Formula; Symmetry; Case; Theory; V/N [Å^3/atom]; measured
InAl3P4; I-42m; -; r²SCAN; 22; -
double perovskite Ba2NiMoO6; Fm-3m; -; r²SCAN+U; 13; volume = 13.03 Å³/atom (diffraction)
triclinic Zn4MoN4; P1; -; r²SCAN; 13; -
tetragonal Hg2GeTe4; I-4; -; r²SCAN; 34; -
NaPbF5; C2/c; -; r²SCAN; 17; -
triclinic Sc4AsTeSe3; P1; ordered, space group Cm; PET-OMAD-S (machine-learned potential); 23; -
monoclinic Ti4Fe2Ga5; P2/m; -; r²SCAN; 15; -
Mg3NiTi4N8; P-4m2; -; r²SCAN; 10; -
tetragonal NaAcCl4; I41/amd; -; r²SCAN+rVV10; 28; -
tetragonal Mn3Pd4Zn; I4/mmm; -; r²SCAN; 15; -
monoclinic MgB2C3; C2/c; -; r²SCAN; 9; -
triclinic C38H38O4; P-1; -; r²SCAN+rVV10; 9; -